Simulation summary

According to DFT-r2SCAN, monoclinic potassium hexacyanoferrate(III) has an EFG Vzz (Fe) of 11.8 ×10²¹ V/m² and a (Vxx − Vyy)/Vzz at the Fe site of 0.28. At the PBEsol+D3(BJ) level, MgSn (P-6m2) (on the lattice of InSn) (remark: doubtful) shows a Fermi-surface average of vF of 12.62 10⁵ m/s. At the r2SCAN+rVV10 level, Br11Hg5K (C2/m) shows a mean Bader effective charge QB of K of 0.88 e, a mean Bader effective charge QB of Hg of 0.71 e and a mean Bader effective charge QB of Br of -0.40 e. At the DFT-r2SCAN level, MgHfZr2N (P4/mmm) shows an EFG Vzz (Mg) of -0.16 ×10²¹ V/m², a (Vxx − Vyy)/Vzz at the Mg site of 0.00, an absolute value of eQV_zz/h at the magnesium nucleus of 0.767 MHz, a highest ν_NQR(Mg) of 0.230 MHz, an EFG Vzz (Hf) of -42.2 ×10²¹ V/m² and a (Vxx − Vyy)/Vzz at the Hf site of 0.00. According to r2SCAN+D3(BJ), monoclinic nitrogen dioxide (at a pressure of 4 GPa) has an average volume per atom of 10.5 Å3/atom. Measurements on NO2 (P21/c) at ambient pressure find a volume of 13.54 Å³/atom (228 K, diffraction). At the r2SCAN+U level, Cs7F15Fe4 (P21/c) shows a Cs 5p electron count per atom (filled states) of 6.0, an occupied Cs 5p band center relative to the valence band maximum of -8.34 eV, a Fe 3d electron count per atom (filled states) of 6.2, an occupied Fe 3d band center relative to the valence band maximum of -3.41 eV, a F 2p electron count per atom (filled states) of 5.8 and an occupied F 2p band center relative to the valence band maximum of -4.70 eV. According to DFT-r2SCAN, Ti2V4C3P3 (C2/c) has a formation enthalpy of -0.91 eV per atom. According to DFT-HSE06, Ba2Ge2Se5 (Pnma) has a calculated smallest direct band-gap energy Eg,dir of 2.08 eV and a calculated SOC-corrected band gap of 1.99 eV. At the DFT-r2SCAN level, BaSr8 (C2/m) shows a 11 component of the elastic stiffness tensor in Voigt notation of 15.8 GPa, a 12 component of the elastic stiffness tensor in Voigt notation of 9.8 GPa, a 13 component of the elastic stiffness tensor in Voigt notation of 6.6 GPa, a 22 component of the elastic stiffness tensor in Voigt notation of 11.8 GPa, a 23 component of the elastic stiffness tensor in Voigt notation of 9.7 GPa and a 33 component of the elastic stiffness tensor in Voigt notation of 17.9 GPa. According to r2SCAN with HSE06 band edges, a La atom occupying a Sr lattice site (La_Sr) in Ca5S6Sr (C2/m) (at the chemical potential limit most favorable to the defect) (remark: further charges may be stable) has an E_form at the VBM (q = +1) of -2.73 eV and an E_form at the VBM (q = 0) of 0.65 eV. At the r2SCAN shifted to the HSE06 gap level, Ac2BiH3 (C2/m) shows a calculated onset–gap separation (E_onset − E_gap) of 0.29 eV, a direct optical absorption onset E_onset at 10 μm⁻¹ of 1.64 eV, an optical absorption coefficient for vertical transitions at a wavelength of 589 nm of 23 per μm and a photovoltaic efficiency limit of a 0.5 μm film from direct optical transitions of 24.7 %. At the r2SCAN+U level, CaFe2O24P6Sb2 (R-3) shows a mean on-site interatomic force constant (IFC) for Ca of 88 N/m, a mean on-site interatomic force constant (IFC) for Fe of 271 N/m, a mean on-site interatomic force constant (IFC) for Sb of 634 N/m, a mean on-site interatomic force constant (IFC) for P of 1005 N/m and a mean on-site interatomic force constant (IFC) for O of 361 N/m.